Calculated properties

crystal; space group; system; method; remark; result; observed
Ca2LaRu; Pnma, No. 62; -; r²SCAN; -; net magnetic moment 0.1 μB/atom; -
NASICON-type MgTi4(PO4)6; -; mobile holes (h⁺); r2SCAN with spin–orbit coupling; -; "Seebeck coefficient at 600 K (doping 1e+18 per cm³) 685 μV/K; Seebeck coefficient at 600 K (doping 1e+19 per cm³) 487 μV/K; Seebeck coefficient at 600 K (doping 1e+20 per cm³) 289 μV/K; Seebeck coefficient at 600 K (doping 1e+21 per cm³) 96 μV/K"; -
Ba4SrPu3O12; Im-3m, No. 229; -; r²SCAN; -; calculated band gap with spin-orbit coupling 0.00 eV; -
NaH; Fm-3m, No. 225; -; AM05; -; calculated least direct gap 4.51 eV; -
WNb3S7Te; Pm; at 1.5 GPa; r2SCAN+rVV10; -; "longest distance from S to its first shell of neighbours 2.488 Å; change in volume -3.212 %"; -
CeIrAlH2; P63/mmc, No. 194; -; r²SCAN; -; "wavelength (dip in reflectance) 460 nm; reflectance (dip in reflectance) 26 %"; -
GdHoH2I4; P-6m2, No. 187; -; HSE06; 4f levels left out; calculated least direct gap 3.83 eV; -
Zn2SSe; P-4m2, No. 115; -; WC; -; formation energy -0.7 eV/atom; -
cinnabar-type HgO; -; substitutional Mn impurity at the Hg site, substitution level 1/12; HSE06; -; "calculated widest gap near the Fermi level 0.932 eV; calculated gap between filled and empty levels 0.197 eV; net spin moment of the cell 5 μB; largest spin moment on one atom 4.074 μB"; undoped HgO (Pnma): band gap = 1.9 eV (powder)
Ag2ZnSiO4; Pc, No. 7; +1% [001] uniaxial strain, lateral dimensions fixed; HSE06; -; lowest optical phonon at the zone centre (negative if imaginary) 45.69 cm⁻¹; -
MgGa6Al5; C2/m, No. 12; -; r²SCAN; -; "field gradient Vzz (Mg) 0.32 ×10²¹ V/m²; field gradient's asymmetry (Mg) 0.41; quadrupole coupling size (Mg) 1.55 MHz; highest NQR line (Mg) 0.452 MHz"; -
NiPd5Zn2; Pbam, No. 55; -; r²SCAN; -; site moments (Ni) 1.18 μB; -
TiSnS2Te2; P3m1, No. 156; -; LDA; -; volume 24 Å³/atom; -
MgZrRuRh; P4mm; -; r²SCAN; -; "states at the Fermi level per eV per atom of its element (Zr 4d) 0.38; states at the Fermi level per eV per atom of its element (Ru 4d) 0.41; states at the Fermi level per eV per atom of its element (Rh 4d) 0.42"; -
Y4C3; I-43d; -; r²SCAN; -; "mean on site force constant (Y) 173 N/m; mean on site force constant (C) 123 N/m"; -
wurtz-stannite AgCd2GaS4; -; electrons as charge carriers; r2SCAN with spin–orbit coupling; -; "Seebeck coefficient at 300 K (doping 1e+18 per cm³) -269 μV/K; Seebeck coefficient at 300 K (doping 1e+19 per cm³) -104 μV/K; Seebeck coefficient at 300 K (doping 1e+20 per cm³) -28 μV/K"; -